Calculated properties

- AlInB2P4 [Pmm2, orthorhombic], at p = 2.5 GPa: GW (G0W0 from HSE06) calculated band gap 1.1 eV
- intermetallic Mg5Sc4 [I4/mmm, tetragonal], neutral magnesium vacancy (next to 6 Mg and 6 Sc), supercell size: 27 atoms: DFT-r2SCAN average outward relaxation of the first-neighbor shell around the defect -0.019 angstrom, maximum host-atom displacement 0.208 angstrom
- ferroelectric lithium tantalate [R3c, rhombohedral]: vdW-DF3-opt2 formation enthalpy -2.9 eV atom⁻¹ [lab value: formation enthalpy -1416 kJ/mol, or -2.935 eV/atom (rhombohedral, powder, 298 K, oxide melt solution calorimetry with thermochemical cycle)]
- AlB2-type yttrium disilicide (10-11): DFT-r2SCAN (remark: on (10−11), N next to Y, H to Si and Y) dissociation barrier of adsorbed NH3 (r2SCAN) 1.41 eV, dissociative adsorption barrier of gas-phase NH3 (r2SCAN) 0.48 eV, E_TS for NH3 dissociation in r2SCAN 0.475 eV
- Ru2PtNiBa2Ge4 [P-4m2, tetragonal], (1,1) superlattice: DFT-PBEsol mean density of states in a window of roughly ±0.4 eV centred on E_F 0.428 states/eV per atom
- calcium lead bromide (CaPb3Br8) [R-3m, rhombohedral]: r2SCAN+rVV10 energy above the convex hull 29 meV/atom, crystal binding energy relative to isolated atoms 3.29 eV atom⁻¹, density 5.22 g/cm3, formation energy E_f calculated with spin–orbit coupling (SOC) -1.265 eV atom⁻¹
- indium tellurate (In2TeO6) [P321, trigonal], substitutional chlorine on the oxygen site, 6g site at (0.22, 0.46, 0.71), under growth conditions most favorable to the defect: r2SCAN with HSE06 band edges (remark: further charges may be stable) formation energy with the Fermi level at midgap 1.05 eV
- lanthanum cadmium rhodium oxide (La2CdRhO6) [P21/c, monoclinic]: r2SCAN shifted to the HSE06 gap n(0) 2.54, high-frequency dielectric constant ε_∞ 6.45, long-wavelength refractive-index anisotropy 0.363, birefringence (λ = 589 nm) 1.535, direct optical absorption onset E_onset at 1 μm⁻¹ 1.57 eV, calculated optical absorption onset relative to E_g 0.10 eV
- barium gallium aluminum silicide (Ba2GaAl4Si3) [P-4m2, tetragonal]: DFT-r2SCAN mean imaginary part of the interband dielectric function from 800 to 2500 nm 24
- La3CSb [P63/mmc, hexagonal]: r2SCAN+rVV10 reflectivity for light of wavelength 450 nm 41 %, reflectivity for light of wavelength 550 nm 39 %, reflectivity for light of wavelength 633 nm 37 %, reflectivity for light of wavelength 650 nm 37 %
- MnFeZn6 [P4/mmm]: DFT-r2SCAN mean atoms-in-molecules (AIM) basin volume for Mn 12.6 Å^3, mean atoms-in-molecules (AIM) basin volume for Fe 12.9 Å^3, mean atoms-in-molecules (AIM) basin volume for Zn 13.7 Å^3
- intermetallic Ba5Ni2 [C2/c, monoclinic]: DFT-r2SCAN DOS at E_F 0.78 per eV per atom
- intermetallic Sc3Ir2Ga3 [P31m, trigonal], neutral interstitial iridium, 24-atom supercell, referenced to the pure elements: DFT-HSE06 (remark: doubtful: it includes the strain energy of another functional's geometry) E_f -2.1 eV
- Hf3N4 [Fd-3m]: DFT-r2SCAN vibrational frequency with the highest IR intensity 261 1/cm, intensity of the strongest IR band 5819 km/mol, sum of infrared (IR) band intensities 15351 km/mol, frequency of the highest polar LO mode 720 1/cm
- Mn2TiO6 [P-31m], at 600 K: r2SCAN+U intragrain lattice thermal conductivity along a for a grain size of 100 nm 6.0 W/(m·K), lattice thermal conductivity along the b axis within a single 100 nm grain 6.0 W/(m·K), phonon thermal conductivity in the c direction inside one 100 nm grain 5.2 W/(m·K)
- Cs4HI2Br [P2/m]: r2SCAN+rVV10 hole eff. mass (b direction) 6.3 m₀, hole effective mass at 2° from [10−1] 16 m₀, hole effective mass at 2° from [101] 34 m₀
- intermetallic Mg5Pd2Sn4 [Pbam, orthorhombic]: DFT-r2SCAN n(Pd 4d) per atom summed over filled states 9.6, palladium 4d band centre (filled states only, Fermi level at zero) -3.44 eV, n(Sn 5s) per atom summed over filled states 1.7, tin 5s band centre (filled states only, Fermi level at zero) -7.32 eV, n(Sn 5p) per atom summed over filled states 3.4, tin 5p band centre (filled states only, Fermi level at zero) -3.06 eV
- CuAsO3 [Pmma]: DFT-HSE06 max. abs. magnetic moment per Cu atom (within atomic spheres) 0.73 μB, max. abs. magnetic moment per O atom (within atomic spheres) 0.11 μB
- intermetallic YScInAl [P4mm, tetragonal], substitutional cadmium on the indium site, substitution level 1/8: DFT-PBEsol mean density of states in a window of roughly ±0.4 eV centred on E_F 0.596 states/eV per atom
- intermetallic VMnRhIr [Pmmm, orthorhombic]: DFT-r2SCAN Fermi-level DOS including spin-orbit effects 0.95 per eV per atom, cohesive energy with SOC 5.33 eV atom⁻¹
- intermetallic Sr3Ga3Al2 [P21/m, monoclinic], neutral gallium vacancy (9-fold site), supercell size: 32 atoms: DFT-r2SCAN mean density of states in a window of roughly ±0.4 eV centred on E_F 0.358 states/eV per atom
- gallium tin fluoride (GaSnF4) [C2/m, monoclinic]: DFT-HSE06 calculated minimum direct energy gap 4.67 eV, calculated E_g^SOC 4.46 eV, calculated minimum direct band gap with spin-orbit coupling 4.65 eV
- cesium sodium gold antimonide (Cs3NaAu2Sb2) [Pm, monoclinic]: DFT-PBEsol (remark: without LO-TO splitting) highest optical phonon frequency at Γ 183 1/cm
- GaIn2AlP3Sb [Pm, monoclinic], under biaxial strain of +1.6% in the (001) plane: SevenNet-l3i5 (machine-learned potential) strain energy 5.082 meV/atom, mean biaxial stress (tension positive) 1.941 GPa